DFT results

kesterite Ag$_2$ZnSiSe$_4$ by r2SCAN => strongest Raman line 221 cm-1, strongest Raman line percent of area 34, strongest Raman line efficiency 1900 ×10⁻⁹ per cm per sr, total Raman efficiency 5400 ×10⁻⁹ per cm per sr, mean electronic permittivity 7.05
chalcopyrite AgAlS2 (I-42d) by r2SCAN => strongest Raman line 293 cm-1, strongest Raman line percent of area 48, strongest Raman line efficiency 480 ×10⁻⁹ per cm per sr, total Raman efficiency 1000 ×10⁻⁹ per cm per sr, mean electronic permittivity 5.26
monoclinic SrSn$_3$Se$_4$ (Pm, #6) by r2SCAN+rVV10 and r2SCAN => strongest Raman line 117 cm-1, strongest Raman line percent of area 22, strongest Raman line efficiency 41000 ×10⁻⁹ per cm per sr, total Raman efficiency 190000 ×10⁻⁹ per cm per sr, mean electronic permittivity 13.34
rhombohedral BaSrNF (R3m, #160) by r2SCAN => strongest Raman line 198 cm-1, strongest Raman line percent of area 43, strongest Raman line efficiency 1200 ×10⁻⁹ per cm per sr, total Raman efficiency 2900 ×10⁻⁹ per cm per sr, mean electronic permittivity 4.83
h-BN (P63/mmc) by r2SCAN+rVV10 and r2SCAN => strongest Raman line 1371 cm-1, strongest Raman line percent of area 97, strongest Raman line efficiency 450 ×10⁻⁹ per cm per sr, total Raman efficiency 460 ×10⁻⁹ per cm per sr, mean electronic permittivity 3.88 [experimental value: electronic permittivity 4.87 (hexagonal, in the basal plane, Lorentz oscillator parameters from literature infrared data)]
C6H15NO8 (P21) by r2SCAN+rVV10 and r2SCAN => strongest Raman line 3087 cm-1, strongest Raman line percent of area 9, strongest Raman line efficiency 40 ×10⁻⁹ per cm per sr, total Raman efficiency 450 ×10⁻⁹ per cm per sr, mean electronic permittivity 2.40
δ′-SrSiO$_3$ by r2SCAN => strongest Raman line 609 cm-1, strongest Raman line percent of area 16, strongest Raman line efficiency 19 ×10⁻⁹ per cm per sr, total Raman efficiency 120 ×10⁻⁹ per cm per sr, mean electronic permittivity 2.83
monoclinic Sr$_2$P$_6$O$_{17}$ (P2$_1$, #4) by r2SCAN => strongest Raman line 630 cm-1, strongest Raman line percent of area 14, strongest Raman line efficiency 26 ×10⁻⁹ per cm per sr, total Raman efficiency 190 ×10⁻⁹ per cm per sr, mean electronic permittivity 2.51
cubic In$_7$GeIrO$_8$ (F$\bar{4}$3m, #216) by r2SCAN => strongest Raman line 246 cm-1, strongest Raman line percent of area 47, strongest Raman line efficiency 5700 ×10⁻⁹ per cm per sr, total Raman efficiency 12000 ×10⁻⁹ per cm per sr, mean electronic permittivity 6.87
Zn2SnSe4 (I-42m) by r2SCAN+rVV10 and r2SCAN => strongest Raman line 199 cm-1, strongest Raman line percent of area 41, strongest Raman line efficiency 5700 ×10⁻⁹ per cm per sr, total Raman efficiency 14000 ×10⁻⁹ per cm per sr, mean electronic permittivity 7.13
monoclinic YAlSe$_3$ (Pm, #6) by r2SCAN+rVV10 and r2SCAN => strongest Raman line 195 cm-1, strongest Raman line percent of area 16, strongest Raman line efficiency 250 ×10⁻⁹ per cm per sr, total Raman efficiency 1600 ×10⁻⁹ per cm per sr, mean electronic permittivity 5.50
antifluorite Rh$_2$As by r2SCAN => strongest Raman line 220 cm-1